{"formula": "Ca2ZnPtO6", "sg": "P21/c", "xc": "r2SCAN", "elastic shear modulus [GPa]": 52.6, "modulus of elasticity [GPa]": 141, "transverse contraction ratio": 0.34, "density [g cm⁻³]": 6.26, "bulk modulus −V(∂P/∂V) [GPa]": 149, "universal elastic anisotropy index": 0.28}
{"formula": "Ti₅MgS₁₀", "sg": "P1̄, #2", "xc": "r2SCAN", "elastic shear modulus [GPa]": 33.9, "modulus of elasticity [GPa]": 83.0, "transverse contraction ratio": 0.23, "density [g cm⁻³]": 3.11, "bulk modulus −V(∂P/∂V) [GPa]": 45.1, "universal elastic anisotropy index": 1.8}
{"formula": "In₃Bi₂S₇", "sg": "Cmc2₁, #36", "xc": "r2SCAN+rVV10", "elastic shear modulus [GPa]": 16.0, "modulus of elasticity [GPa]": 44.1, "transverse contraction ratio": 0.38, "density [g cm⁻³]": 5.57, "bulk modulus −V(∂P/∂V) [GPa]": 59.1, "universal elastic anisotropy index": 0.35}
{"formula": "MoWTeS₃", "sg": "P3m1, #156", "xc": "r2SCAN+rVV10", "elastic shear modulus [GPa]": 37.5, "modulus of elasticity [GPa]": 91.9, "transverse contraction ratio": 0.23, "density [g cm⁻³]": 7.06, "bulk modulus −V(∂P/∂V) [GPa]": 41.0, "universal elastic anisotropy index": 4.5}
{"formula": "AlNi₄Zr₅", "sg": "P4/m, #83", "xc": "r2SCAN", "elastic shear modulus [GPa]": 45.0, "modulus of elasticity [GPa]": 122, "transverse contraction ratio": 0.36, "density [g cm⁻³]": 7.01, "bulk modulus −V(∂P/∂V) [GPa]": 140, "universal elastic anisotropy index": 0.39}
{"formula": "Al₄RuNiY₂", "sg": "Amm2, #38", "xc": "r2SCAN", "elastic shear modulus [GPa]": 51.0, "modulus of elasticity [GPa]": 130, "transverse contraction ratio": 0.27, "density [g cm⁻³]": 5.05, "bulk modulus −V(∂P/∂V) [GPa]": 91.3, "universal elastic anisotropy index": 0.77}
{"formula": "NiGaAl4", "sg": "I41/amd", "xc": "r2SCAN", "elastic shear modulus [GPa]": 63.4, "modulus of elasticity [GPa]": 157, "transverse contraction ratio": 0.24, "density [g cm⁻³]": 4.00, "bulk modulus −V(∂P/∂V) [GPa]": 101, "universal elastic anisotropy index": 0.33}
{"formula": "FeMg₂TeO₆", "sg": "P1, #1", "xc": "r2SCAN+U", "elastic shear modulus [GPa]": 69.1, "modulus of elasticity [GPa]": 180, "transverse contraction ratio": 0.31, "density [g cm⁻³]": 5.03, "bulk modulus −V(∂P/∂V) [GPa]": 153, "universal elastic anisotropy index": 0.18}
{"formula": "RuScAs", "sg": "P6̄2m, #189", "xc": "r2SCAN", "elastic shear modulus [GPa]": 89.4, "modulus of elasticity [GPa]": 228, "transverse contraction ratio": 0.27, "density [g cm⁻³]": 7.57, "bulk modulus −V(∂P/∂V) [GPa]": 168, "universal elastic anisotropy index": 0.01}
{"formula": "SnFr₄Te₄", "sg": "I4̄2m, #121", "xc": "r2SCAN+rVV10", "elastic shear modulus [GPa]": 3, "modulus of elasticity [GPa]": 9}
{"formula": "NbCrO₄", "sg": "I4₁md, #109", "xc": "r2SCAN+U", "elastic shear modulus [GPa]": 107, "modulus of elasticity [GPa]": 277, "experimental value": "NbCrO4 (alloy, P42/mnm): shear modulus 100 GPa, Young's modulus 253 GPa"}
{"formula": "IrFeTi₂", "sg": "Fm3̄m, #225", "xc": "r2SCAN", "elastic shear modulus [GPa]": 85.1, "modulus of elasticity [GPa]": 222, "transverse contraction ratio": 0.31, "density [g cm⁻³]": 10, "bulk modulus −V(∂P/∂V) [GPa]": 192, "universal elastic anisotropy index": 0.00}
{"formula": "Pd2AsTe", "sg": "P-6m2", "xc": "r2SCAN", "elastic shear modulus [GPa]": 21, "modulus of elasticity [GPa]": 59}
{"formula": "Ga₂ZnLa₈", "sg": "C2/m, #12", "xc": "r2SCAN", "elastic shear modulus [GPa]": 9.9, "modulus of elasticity [GPa]": 27.1, "transverse contraction ratio": 0.37, "density [g cm⁻³]": 6.45, "bulk modulus −V(∂P/∂V) [GPa]": 33.2, "universal elastic anisotropy index": 9.5}
{"formula": "VPd₂Se₄", "sg": "Pbam, #55", "xc": "r2SCAN", "elastic shear modulus [GPa]": 21, "modulus of elasticity [GPa]": 56}
{"formula": "Zn₂La₅Te", "sg": "I4/mcm, #140", "xc": "r2SCAN", "elastic shear modulus [GPa]": 18.5, "modulus of elasticity [GPa]": 48.1, "transverse contraction ratio": 0.30, "density [g cm⁻³]": 6.43, "bulk modulus −V(∂P/∂V) [GPa]": 39.9, "universal elastic anisotropy index": 0.20}
{"formula": "AlPSe", "sg": "C2/m, #12", "xc": "r2SCAN+rVV10", "elastic shear modulus [GPa]": 14.9, "modulus of elasticity [GPa]": 36.8, "transverse contraction ratio": 0.23, "density [g cm⁻³]": 3.19, "bulk modulus −V(∂P/∂V) [GPa]": 16.6, "universal elastic anisotropy index": 7.8}
{"formula": "Al₃Co", "sg": "Pnma, #62", "xc": "r2SCAN", "elastic shear modulus [GPa]": 56.6, "modulus of elasticity [GPa]": 148, "transverse contraction ratio": 0.31, "density [g cm⁻³]": 4.14, "bulk modulus −V(∂P/∂V) [GPa]": 123, "universal elastic anisotropy index": 2.4}
{"formula": "In₅Se₅Cl", "sg": "P2₁/m, #11", "xc": "r2SCAN+rVV10", "elastic shear modulus [GPa]": 18.3, "modulus of elasticity [GPa]": 47.0, "transverse contraction ratio": 0.29, "density [g cm⁻³]": 5.75, "bulk modulus −V(∂P/∂V) [GPa]": 36.0, "universal elastic anisotropy index": 0.54}
{"formula": "Pd8Sn", "sg": "I4/mmm", "xc": "r2SCAN", "elastic shear modulus [GPa]": 42.9, "modulus of elasticity [GPa]": 119, "transverse contraction ratio": 0.39, "density [g cm⁻³]": 11.7, "bulk modulus −V(∂P/∂V) [GPa]": 178, "universal elastic anisotropy index": 2.3}
{"formula": "AgZn2AlO4", "sg": "I-42m", "xc": "r2SCAN", "elastic shear modulus [GPa]": 33, "modulus of elasticity [GPa]": 92}
{"formula": "MgSc₃N", "sg": "P2₁/m, #11", "xc": "r2SCAN", "elastic shear modulus [GPa]": 43.3, "modulus of elasticity [GPa]": 108, "transverse contraction ratio": 0.25, "density [g cm⁻³]": 3.00, "bulk modulus −V(∂P/∂V) [GPa]": 71.7, "universal elastic anisotropy index": 2.2}
{"formula": "LaCo2Cu3", "sg": "Cmmm", "xc": "r2SCAN", "elastic shear modulus [GPa]": 43, "modulus of elasticity [GPa]": 113}
{"formula": "Au₂IrBa₈", "sg": "C2/m, #12", "xc": "r2SCAN", "elastic shear modulus [GPa]": 7.5, "modulus of elasticity [GPa]": 19.5, "transverse contraction ratio": 0.30, "density [g cm⁻³]": 5.08, "bulk modulus −V(∂P/∂V) [GPa]": 16.2, "universal elastic anisotropy index": 0.27}